Computed values

r²SCAN+rVV10 predicts that cubic La2O3 has an E_form of -3.72 eV per atom. Experimentally, La2O3 (A-type, P-3m1) has a formation enthalpy of -1793.7 kJ/mol (298 K). DFT-r2SCAN predicts that Ba1 O8 P2 Th1 (C2/c) (calculated at 300 K) has a frequency below which phonons contribute 50% of κ_L in 100 nm grains of 51 cm-1 and a frequency below which phonons contribute 90% of κ_L in 100 nm grains of 280 cm-1. DFT-PBEsol predicts that Ca3GeO5 (I4/mcm) has a Debye temperature (elastic) of 531.8 K. DFT-r2SCAN gives FeRhPt2 (P4/mmm) a μ_0M_s of 0.95 T and a spin polarization of the density of states at the Fermi level of 24 %. DFT-r2SCAN gives Y4CN (Imma) a number of electrons outside the atoms per formula unit of 1.22. r²SCAN with HSE06 band edges predicts that interstitial F in Y(CN2)F (P21/m) (remark: further charges may be stable) has a ZPL energy for electron capture by the 0 charge state of 3.41 eV, a Franck-Condon shift d_FC for capture of an electron by a center of charge 0 of 1.12 eV, an avg. phonon energy (e⁻ capture at q = 0) of 101 meV, a Huang–Rhys factor (lower bound) for electron capture in the 0 charge state of 11.1, a classical electron capture barrier for charge state 0 of 1.16 eV and a luminescence band maximum for radiative capture of an electron by the defect with charge 0 of 2.28 eV. DFT-PBEsol predicts that Ba3 O9 Sc2 W1 (P-3m1) has a lowest optical phonon frequency at Γ (imaginary shown as negative) of 93.03 cm-1, an average high-frequency dielectric constant of 5.043, an average lattice thermal conductivity at 300 K of 4.257 W/m-K, a basal-plane (⊥ c) lattice thermal conductivity at T = 300 K of 4.262 W/m-K, a κ_L along the c axis at 300 K of 4.246 W/m-K and a mean phonon thermal conductivity κ_ph at 300 K, excluding phonon-isotope scattering of 4.266 W/m-K. r²SCAN+rVV10 predicts that Ba3P4(100) grown on strontium indate (100) has a shortest interatomic distance across the interface of 1.65 Å. r²SCAN with HSE06 band edges predicts that a Ca5Au3/germanium(111) Schottky contact (remark: this method failed its lab check) has an n-SBH of 0.48 eV and a p-SBH of 0.17 eV. DFT-r2SCAN gives Au1 Fe1 Zr4 (P4/mcc) a magnetic moment per atom of 0.00 μ_B/atom. r²SCAN+rVV10 shifted to the HSE06 gap gives Au1 N2 Te1 (P-1) a n(589 nm) at 25° from c of 2.26, a refractive index (589 nm, nearly ⊥ bc plane) of 4.26 and a RI at 589 nm (vibration direction 33° from b) of 3.06. r²SCAN+rVV10 gives NaLiReBr6 (P-31c) a magnetic moment per atom of 0.00 μ_B/atom. DFT-r2SCAN gives monoclinic Sm2MoO6 a V_zz(Mo) of 8.98 ×10²¹ V/m², a quadrupole asymmetry parameter for molybdenum of 0.97, a magnitude of the Mo quadrupole coupling constant of 4.78 MHz and a max. NQR freq. (Mo) of 1.27 MHz. DFT-HSE06 gives P on Si's site next to P on Si's site in ZrSiO4 (I41/amd) a metastable (2+/+) defect level above the top of the valence band of 5.59 eV, a metastable (2+/+) defect level below the bottom of the conduction band of 0.86 eV, a metastable (+/0) defect level above the top of the valence band of 5.14 eV, a metastable (+/0) defect level below the bottom of the conduction band of 1.32 eV, a metastable (0/-) defect level above the top of the valence band of 6.04 eV and a metastable (0/-) defect level below the bottom of the conduction band of 0.41 eV. DFT-r2SCAN gives In1 Mn1 S7 Y3 (P6_3) (remark: without LO-TO splitting) an ω_max(Γ) of 379 cm-1. r²SCAN+rVV10 gives a neutral Sc-on-Co antisite in ScCoIn5 (P4/mmm) (28-atom cell, from the pure elements) a defect formation energy of 0.93 eV. DFT-r2SCAN predicts that Al24 Ga7 N32 Ni1 (Cm) has a bulk modulus of 207 GPa. r²SCAN+rVV10 predicts that C8H10O4 (P-1) has a nearest-neighbour bond length d(C–H) of 1.08 Å and a nearest-neighbour bond length d(C–O) of 1.22 Å. DFT-r2SCAN gives Fe1 Na1 Pd2 (P4/mmm) a D_calc of 8.04 g/cm³, an energy above the convex hull of competing phases of 163 meV/atom, an E_coh per atom of 3.46 eV per atom and a D(E_F) of 0.55 per eV per atom. DFT-r2SCAN gives monoclinic SrCrO4 a cell volume per atom of 14.3 Å³ per atom. In experiments on it, the volume is 14.26 Å³/atom (diffraction). revPBE+D3 predicts that B1 K1 O2 (R-3c) has an E_form of -2.28 eV per atom. Experiment gives it a formation enthalpy of -981.6 kJ/mol (298.15 K). a dielectric-dependent hybrid+SOC predicts that a β-Ga1.5Al0.5O3/β-In0.25Al0.75GaO3 heterostructure on β-Ga1.5Al0.5O3(001) (remark: this method failed a lab check: barrier for holes) has a VBO (β-Ga1.5Al0.5O3 − β-In0.25Al0.75GaO3) of 0.022 eV. HLE16 predicts that the I_S^0 defect (site 1 of 2) in I2 S2 Zr1 (C2/m) (supercell of 30 atoms) has a net spin magnetisation per cell of 1 Bohr magnetons and a largest atomic spin magnetic moment of 0.467 Bohr magnetons. DFT-r2SCAN predicts that B1 K1 Li2 O3 (Pnma) has a conduction-band effective mass of 0.59 mₑ.